First-principles data

Formula; Space group; Method; Remark; Result; experiment
CsNiO2; Cmce, #64; r2SCAN+U; -; "maximum local moment m_max 1.79 μ_B; volume magnetization μ_0M 0.00 T"; -
Li2MnNi4Ga3; R3m, #160; r2SCAN meta-GGA; -; "maximum local moment m_max 3.60 μ_B; volume magnetization μ_0M 0.47 T; Fermi-level spin polarization magnitude 0.0 %; energy by which FM order is favored over the best competing order 10 meV per magnetic atom"; -
YbPd2Pb; Fm-3m, #225; r2SCAN+rVV10; the magnetic order is undecided; "maximum local moment m_max 0.39 μ_B; volume magnetization μ_0M 0.06 T; Fermi-level spin polarization magnitude 71 %; energy by which FM order is favored over the best competing order 2 meV per magnetic atom"; -
Fe2Ru6AlSi3; P4/mmm; r2SCAN meta-GGA; -; "maximum local moment m_max 3.32 μ_B; volume magnetization μ_0M 0.00 T; Fermi-level spin polarization magnitude 0.0 %; energy by which FM order is favored over the best competing order -28 meV per magnetic atom"; -
Sm7Hg6Si2; Cmmm, #65; r2SCAN meta-GGA; "4f moments left out; the magnetic order is undecided"; "maximum local moment m_max 0.16 μ_B; volume magnetization μ_0M 0.03 T; Fermi-level spin polarization magnitude 23 %; energy by which FM order is favored over the best competing order 0.0 meV per magnetic atom"; -
TlMoCl4; P-1; r2SCAN+rVV10; -; "maximum local moment m_max 1.64 μ_B; volume magnetization μ_0M 0.00 T; energy by which FM order is favored over the best competing order -215.7 meV per magnetic atom"; -
FeAsO3; R-3; r2SCAN+rVV10; -; "maximum local moment m_max 3.86 μ_B; volume magnetization μ_0M 0.00 T; energy by which FM order is favored over the best competing order -43 meV per magnetic atom"; -
NaFeN; P42/mmc, #131; r2SCAN meta-GGA; -; "maximum local moment m_max 2.65 μ_B; volume magnetization μ_0M 0.00 T; Fermi-level spin polarization magnitude 0.0 %; energy by which FM order is favored over the best competing order -250 meV per magnetic atom"; -
lepidocrocite (FeO2H); Cmcm; r2SCAN meta-GGA; -; "maximum local moment m_max 3.80 μ_B; volume magnetization μ_0M 0.00 T; energy by which FM order is favored over the best competing order -182 meV per magnetic atom"; FeO2H (goethite, Pnma): ordered moment 3.8 μB (for Fe), saturation magnetisation 0.0025 T (weak moment from uncompensated spins at vacancies)
DyCrO3; Pnma, #62; DFT (PBE); 4f moments left out; "maximum local moment m_max 2.25 μ_B; volume magnetization μ_0M 0.00 T; energy by which FM order is favored over the best competing order -43 meV per magnetic atom"; ordered moment 9.6 μB (for Dy, 1.5 K)
MnNbBr6; P312; r2SCAN+U+rVV10; -; "maximum local moment m_max 4.52 μ_B; volume magnetization μ_0M 0.00 T"; -
2H-CuFeO2; P63/mmc; r2SCAN meta-GGA; -; "maximum local moment m_max 3.86 μ_B; volume magnetization μ_0M 0.00 T; energy by which FM order is favored over the best competing order -36 meV per magnetic atom"; "CuFeO2 (delafossite, rhombohedral, R-3m): saturation moment per atom 1.25 μB (powder, in a saturating field, 8 K, pulsed-field magnetization); CuFeO2 (R-3m): ordered moment 4.4 μB (for Fe, by neutron diffraction)"
Cs2CuCrF6; Fm-3m; r2SCAN+U; -; "maximum local moment m_max 2.48 μ_B; volume magnetization μ_0M 0.00 T; energy by which FM order is favored over the best competing order -1.2 meV per magnetic atom"; -
Cs3Pd3S4; Cmmm, #65; r2SCAN meta-GGA; -; "maximum local moment m_max 0.16 μ_B; volume magnetization μ_0M 0.00 T; Fermi-level spin polarization magnitude 0.0 %; energy by which FM order is favored over the best competing order -1 meV per magnetic atom"; -
Lu2MnPt2; C2/c; r2SCAN meta-GGA; -; "maximum local moment m_max 3.93 μ_B; volume magnetization μ_0M 0.00 T; Fermi-level spin polarization magnitude 0.0 %; energy by which FM order is favored over the best competing order -62.4 meV per magnetic atom"; -
Heusler Pd2MnSb; -; r2SCAN meta-GGA; -; "maximum local moment m_max 4.26 μ_B; volume magnetization μ_0M 0.78 T; Fermi-level spin polarization magnitude 8 %"; ordered moment 4.4 μB (for Mn, magnetic and neutron diffraction study), saturation moment per atom 1.1 μB (powder)
LaScAs; I4/mmm, #139; DFT (PBE); -; "maximum local moment m_max 0.26 μ_B; volume magnetization μ_0M 0.07 T; Fermi-level spin polarization magnitude 13 %; energy by which FM order is favored over the best competing order 1 meV per magnetic atom"; -
SrReO3; Pm-3m; r2SCAN meta-GGA; -; "maximum local moment m_max 1.15 μ_B; volume magnetization μ_0M 0.00 T; energy by which FM order is favored over the best competing order -408 meV per magnetic atom"; -
Sc8Ni2Ru3Rh3; Pm-3m; r2SCAN meta-GGA; -; "maximum local moment m_max 0.36 μ_B; volume magnetization μ_0M 0.01 T; Fermi-level spin polarization magnitude 7 %; energy by which FM order is favored over the best competing order 4 meV per magnetic atom"; -
Li2V5F12; P-3, #147; r2SCAN+rVV10; the magnetic order is undecided; "maximum local moment m_max 2.24 μ_B; energy by which FM order is favored over the best competing order -124 meV per magnetic atom"; -
Ba6Co6O17; Cm, #8; r2SCAN+U; -; "maximum local moment m_max 2.88 μ_B; volume magnetization μ_0M 0.00 T; energy by which FM order is favored over the best competing order -38 meV per magnetic atom"; -
FeMoO4; I41/a, #88; r2SCAN meta-GGA; -; "maximum local moment m_max 3.50 μ_B; volume magnetization μ_0M 0.00 T; energy by which FM order is favored over the best competing order -7 meV per magnetic atom"; -
β-NiZn; Pm-3m, #221; r2SCAN meta-GGA; -; "maximum local moment m_max 0.21 μ_B; volume magnetization μ_0M 0.10 T; Fermi-level spin polarization magnitude 11 %; energy by which FM order is favored over the best competing order 6 meV per magnetic atom"; -
RbCoMn3O8; Cm, #8; r2SCAN+rVV10; -; "maximum local moment m_max 2.47 μ_B; volume magnetization μ_0M 0.00 T; energy by which FM order is favored over the best competing order -20.3 meV per magnetic atom"; -
Li2AgF4; P21/c; r2SCAN meta-GGA; -; "maximum local moment m_max 0.47 μ_B; volume magnetization μ_0M 0.00 T; energy by which FM order is favored over the best competing order -79 meV per magnetic atom"; -
Y4PtTe3; Pm-3m, #221; r2SCAN meta-GGA; -; "maximum local moment m_max 0.15 μ_B; volume magnetization μ_0M 0.07 T; Fermi-level spin polarization magnitude 23 %; energy by which FM order is favored over the best competing order 12 meV per magnetic atom"; -
V4FeP3; P6322, #182; DFT (PBE); -; "maximum local moment m_max 1.39 μ_B; volume magnetization μ_0M 0.00 T; Fermi-level spin polarization magnitude 0.0 %; energy by which FM order is favored over the best competing order -9 meV per magnetic atom"; -
CrSbTe; P213, #198; DFT (PBE); -; "maximum local moment m_max 2.96 μ_B; volume magnetization μ_0M 0.47 T; energy by which FM order is favored over the best competing order 57 meV per magnetic atom"; -
LiMnAuTe2; P3m1; r2SCAN+rVV10; -; "maximum local moment m_max 4.32 μ_B; volume magnetization μ_0M 0.00 T; energy by which FM order is favored over the best competing order -65 meV per magnetic atom"; -
Be2FeN2; P-3m1, #164; r2SCAN meta-GGA; -; "maximum local moment m_max 3.42 μ_B; volume magnetization μ_0M 0.00 T; energy by which FM order is favored over the best competing order -34 meV per magnetic atom"; -
Ba2Mn2SbAsF2; P4/nmm, #129; r2SCAN meta-GGA; -; "maximum local moment m_max 4.14 μ_B; volume magnetization μ_0M 0.00 T; energy by which FM order is favored over the best competing order -362 meV per magnetic atom"; -
Na3Cu2SbO6; C2/m, #12; r2SCAN meta-GGA; -; "maximum local moment m_max 0.66 μ_B; volume magnetization μ_0M 0.00 T; energy by which FM order is favored over the best competing order -10 meV per magnetic atom"; -